Computed values

| Formula | Space group | System | Functional | Remark | Result | expt. |
|---|---|---|---|---|---|---|
| GdNa3Cl6 | R3 | - | r2SCAN+rVV10 | - | electrons per atom (filled shells, Gd 5d) 1.6; electrons per atom (filled shells, Gd 4f) 7.1; band centre from the valence band top (filled shells, Gd 4f) -2.81 eV; electrons per atom (filled shells, Cl 3p) 5.6; band centre from the valence band top (filled shells, Cl 3p) -0.96 eV | - |
| Os(0001)/GaN(11−20) stack | - | - | r2SCAN+rVV10 | this method failed its lab check | work of separation 2.52 J/m²; work of adhesion (at most twice the metal's surface energy) 2.52 J/m²; contact angle 108 degrees | - |
| La2MgRuC | P4/mmm | - | r²SCAN | - | electrons per atom (filled shells, La 5d) 2.4; band centre from the Fermi level (filled shells, La 5d) -1.74 eV; electrons per atom (filled shells, La 4f) 0.2; band centre from the Fermi level (filled shells, La 4f) -1.44 eV; electrons per atom (filled shells, Ru 4d) 7.1; band centre from the Fermi level (filled shells, Ru 4d) -2.16 eV | - |
| Sc2Cu3Si | P63/mmc | - | r²SCAN | - | elongation of the equilibrium shape 1.01; flatness of the equilibrium shape 1; share of the equilibrium shape on its main form of face 29 %; mean surface energy of the equilibrium shape 1.65 J/m²; formation energy of a 5 nm particle -0.276 eV per atom; sphericity of the equilibrium shape 0.97 | - |
| Tl3La2ScTe6 | C2/m | - | r2SCAN+rVV10 | - | energy above hull 16 meV/atom; cohesive energy 4.12 eV/atom; density 6.68 g/cm³; formation energy with spin-orbit coupling -1.186 eV/atom | - |
| Sn2HgMgP4 | I-4 | (110) slab | r²SCAN | - | surface energy 0.70 J/m2 | - |
| TaTi4C5 | I4/m | at 5 GPa | PBEsol | - | density of states within about 0.2 eV of the Fermi level 0.222 states/eV per atom | - |
| Bi2TeO6 | Cmce | (001) slab, terminated by a half-occupied layer of O, with O beneath, from the bulk band edges | HSE06 | - | surface ionization energy 7.81 eV | - |
| In2FeSbO7 | Imma | - | r2SCAN+U | - | electron density of states mass 0.26 m_e; effective density of conduction states at 300 K 3.3e+18 per cm³; distance to the next conduction band of its spin 1.30 eV; hole mass 3.3 m_e; hole density of states mass 6.5 m_e; effective density of valence states at 300 K 4.2e+20 per cm³ | - |
| BaZnBO3F | P-6 | - | GW (G₀W₀@r2SCAN) | - | theoretical band gap 6.44 eV | optical gap = 5.56 eV (UV cut-off) |
| SnAl7Ba2 | P-4m2 | - | r²SCAN | - | formation energy -0.28 eV/atom | - |
| B0.56Si0.22H0.14O0.08 glass (1.694 g/cc) | - | - | r2SCAN+rVV10 | a learned potential made the glass | Young's modulus 78.931 GPa; mean coordination 4.789; mean bond length 1.882 Å; formation energy -0.087 eV/atom; pressure -2.449 GPa | - |
| FeNiF6 | R-3 | at 8 GPa | PBEsol | - | volume 10.1 Å³/atom | - |
| Sn2Ag3Cu3 | Pmm2 | 1 + 1 superlattice | PBEsol | - | formation energy 0.04 eV/atom | - |
| Sn3Sr5F | I4/mcm | - | r²SCAN | - | net spin moment (with spin-orbit coupling) 0.80 μB per formula unit | - |
| KH3As4O12 | P1 | - | r²SCAN | - | electrons per atom (filled shells, As 4p) 1.2; band centre from the valence band top (filled shells, As 4p) -5.20 eV; electrons per atom (filled shells, O 2p) 4.9; band centre from the valence band top (filled shells, O 2p) -2.47 eV | - |
| Sc2B2O4SeS | Cm | on the lattice of Y2B2O4SeS | PBEsol | - | lowest optical phonon at the zone centre (negative if imaginary) -80.67 cm⁻¹; mean electronic relative permittivity 4.840; long-wavelength refractive index (mean over directions) 2.200 | - |
| YInO3 | R-3c | holes | r2SCAN + SOC | - | highest power factor over relaxation time (300 K) 33 ×10¹⁰ W/(m K² s); highest power factor over relaxation time (600 K) 56 ×10¹⁰ W/(m K² s); highest power factor over relaxation time (900 K) 66 ×10¹⁰ W/(m K² s) | - |
| Sn2ZnCdCu4S8 | P-42m | point defect Al_Sn, site 1c at 0 0 0.5, in the growth that favours it most | r2SCAN with HSE06 band edges | - | formation energy with Fermi level at valence band top (charge 0) 0.90 eV; formation energy with Fermi level at valence band top (charge -1) 0.96 eV | - |
| Sn2Ti2Cd3CaO12 | P1 | (110) slab | r²SCAN | - | surface energy 1.28 J/m2 | - |
| Lu6IrO12 | R-3 | at 600 K | r²SCAN | - | frequency below which heat is carried (50%) 48 cm-1; frequency below which heat is carried (90%) 222 cm-1 | - |
| ScOBr | Pmmn | - | r2SCAN+rVV10 | - | volume 20.1 Å³/atom | volume = 20.36 Å³/atom (293 K, diffraction) |
| ZrSiHfOx glass (Zr:Si:Hf = 41:33:26) | - | - | r2SCAN+rVV10 | a learned potential made the glass | electronic dielectric constant 3.70; static dielectric constant 13.7 | - |
| AlP(100)/GaP(100) heterojunction, lattice match 2 | - | - | r2SCAN+rVV10 | this method missed its lab check | conduction offset (film less substrate) -0.51 eV | - |
| Sr2Ge2Sb | P4/mbm | - | r2SCAN+rVV10 | - | electrons per atom (filled shells, Ge 4s) 1.6; band centre from the Fermi level (filled shells, Ge 4s) -8.09 eV; electrons per atom (filled shells, Ge 4p) 3.3; band centre from the Fermi level (filled shells, Ge 4p) -2.11 eV; electrons per atom (filled shells, Sb 5s) 1.8; band centre from the Fermi level (filled shells, Sb 5s) -9.13 eV | - |
| La3CSb | Pm-3m | - | HSE06 | - | volume 27.8 Å³/atom | - |
| AlRu3Ti2 | P4/mmm | +1.2% biaxial strain in the (001) plane | r²SCAN | - | strain normal to the (001) plane -0.727 % | - |
| BiGa | Fm-3m | - | r2SCAN+rVV10 | - | mean Bader charge (Ga) 0.09 e; mean Bader charge (Bi) -0.09 e | - |
| AuBiO4 | I-4 | - | MACE-MPA-0 (machine-learned potential) | doubtful: it relaxed to a cell whose proportions differ from the given one's by over 8% | lowest optical phonon at the zone centre (negative if imaginary) 107.0 cm⁻¹ | - |
| Bi2La2Ca | P4/mbm | - | r²SCAN | - | formation energy -1.08 eV/atom | - |
| SrCo3P3O12 | Imma | - | r2SCAN+U | - | net magnetic moment 0.00 μB/atom | - |
| β′-MoO3 | - | - | r²SCAN | - | mean Bader basin volume (Mo) 9.1 Å³; mean Bader basin volume (O) 14.6 Å³ | - |